First-principles data

VMoNi14 (P4/mmm) / r2SCAN / E_hull 33 meV atom⁻¹ / cohesive energy Ec 4.75 eV atom⁻¹ / DOS at EF 0.97 per eV per atom / unenhanced Sommerfeld coefficient γ 36.5 mJ/(mol K²) / theoretical density 9.25 g cm⁻³
Ba2NP2Ru2 (No. 12) / r2SCAN / E_hull 88 meV atom⁻¹ / cohesive energy Ec 4.94 eV atom⁻¹ / DOS at EF 0.41 per eV per atom / unenhanced Sommerfeld coefficient γ 6.79 mJ/(mol K²) / theoretical density 6.40 g cm⁻³
LaRhGe2 (Immm) / r2SCAN / E_hull 41 meV atom⁻¹ / cohesive energy Ec 5.17 eV atom⁻¹ / DOS at EF 0.36 per eV per atom / unenhanced Sommerfeld coefficient γ 3.40 mJ/(mol K²) / theoretical density 7.85 g cm⁻³
Pt5W (No. 65) / r2SCAN / E_hull 47 meV atom⁻¹ / cohesive energy Ec 6.27 eV atom⁻¹ / DOS at EF 0.83 per eV per atom / unenhanced Sommerfeld coefficient γ 11.70 mJ/(mol K²) / theoretical density 20.94 g cm⁻³ / formation enthalpy with spin-orbit coupling -0.185 eV atom⁻¹
P2Ru2Yb (No. 139) / r2SCAN / E_hull 0.0 meV atom⁻¹ / cohesive energy Ec 5.37 eV atom⁻¹ / DOS at EF 0.45 per eV per atom / unenhanced Sommerfeld coefficient γ 5.35 mJ/(mol K²) / theoretical density 9.33 g cm⁻³ / formation enthalpy with spin-orbit coupling -1.096 eV atom⁻¹
Au2GeP2 (No. 12) / r2SCAN / E_hull 71 meV atom⁻¹ / cohesive energy Ec 3.60 eV atom⁻¹ / DOS at EF 0.31 per eV per atom / unenhanced Sommerfeld coefficient γ 3.60 mJ/(mol K²) / theoretical density 9.05 g cm⁻³ / formation enthalpy with spin-orbit coupling -0.106 eV atom⁻¹
Au3SeTe4Y8 (No. 166) / r2SCAN+rVV10 / E_hull 55 meV atom⁻¹ / cohesive energy Ec 5.05 eV atom⁻¹ / DOS at EF 0.68 per eV per atom / unenhanced Sommerfeld coefficient γ 25.6 mJ/(mol K²) / theoretical density 7.20 g cm⁻³ / formation enthalpy with spin-orbit coupling -1.386 eV atom⁻¹
Pt9Sc2Ta (No. 123) / r2SCAN / E_hull 0.0 meV atom⁻¹ / cohesive energy Ec 6.62 eV atom⁻¹ / DOS at EF 0.32 per eV per atom / unenhanced Sommerfeld coefficient γ 9.0 mJ/(mol K²) / theoretical density 17.84 g cm⁻³ / formation enthalpy with spin-orbit coupling -0.996 eV atom⁻¹
ordered TiTe0.5Se0.5 (No. 14) / r2SCAN / E_hull 38 meV atom⁻¹ / cohesive energy Ec 4.55 eV atom⁻¹ / DOS at EF 0.56 per eV per atom / unenhanced Sommerfeld coefficient γ 2.66 mJ/(mol K²) / theoretical density 6.21 g cm⁻³ / formation enthalpy with spin-orbit coupling -1.008 eV atom⁻¹
Zr4Ag5 (I4/mmm) / r2SCAN / E_hull 120 meV atom⁻¹ / cohesive energy Ec 4.11 eV atom⁻¹ / DOS at EF 0.65 per eV per atom / unenhanced Sommerfeld coefficient γ 13.86 mJ/(mol K²) / theoretical density 8.36 g cm⁻³
MoPt2Rh (No. 119) / r2SCAN / E_hull 40 meV atom⁻¹ / cohesive energy Ec 5.88 eV atom⁻¹ / DOS at EF 0.92 per eV per atom / unenhanced Sommerfeld coefficient γ 8.64 mJ/(mol K²) / theoretical density 16.52 g cm⁻³ / formation enthalpy with spin-orbit coupling -0.271 eV atom⁻¹
AgSiZr (No. 187) / r2SCAN / E_hull 314 meV atom⁻¹ / cohesive energy Ec 4.75 eV atom⁻¹ / DOS at EF 0.54 per eV per atom / unenhanced Sommerfeld coefficient γ 3.81 mJ/(mol K²) / theoretical density 7.18 g cm⁻³
As4Pd4Zr3 (No. 6) / r2SCAN / E_hull 0.0 meV atom⁻¹ / cohesive energy Ec 5.02 eV atom⁻¹ / DOS at EF 0.11 per eV per atom / unenhanced Sommerfeld coefficient γ 2.9 mJ/(mol K²) / theoretical density 8.27 g cm⁻³
AuPt3Zn4 (No. 123) / r2SCAN / E_hull 6 meV atom⁻¹ / cohesive energy Ec 3.82 eV atom⁻¹ / DOS at EF 0.24 per eV per atom / unenhanced Sommerfeld coefficient γ 4.48 mJ/(mol K²) / theoretical density 14.9 g cm⁻³ / formation enthalpy with spin-orbit coupling -0.504 eV atom⁻¹
CuFe5Pd6 (No. 71) / r2SCAN / E_hull 19 meV atom⁻¹ / cohesive energy Ec 4.44 eV atom⁻¹ / DOS at EF 0.48 per eV per atom / unenhanced Sommerfeld coefficient γ 13.6 mJ/(mol K²) / theoretical density 9.94 g cm⁻³
tantalum disulfide (TaS2) (No. 194) / r2SCAN+rVV10 / E_hull 26 meV atom⁻¹ / cohesive energy Ec 6.01 eV atom⁻¹ / DOS at EF 0.56 per eV per atom / unenhanced Sommerfeld coefficient γ 3.96 mJ/(mol K²) / theoretical density 6.36 g cm⁻³ / formation enthalpy with spin-orbit coupling -1.178 eV atom⁻¹ [experiment: Sommerfeld coefficient = 8.79 mJ/(mol K²) (below a charge-density-wave transition at 76 K, on a single crystal), density = 6.86 g/cm³ (hexagonal), formation enthalpy = -354 kJ/mol (powder, Kubaschewski's thermochemical tables); TaS2 (phase not stated): cohesive energy = 5.87 eV per atom]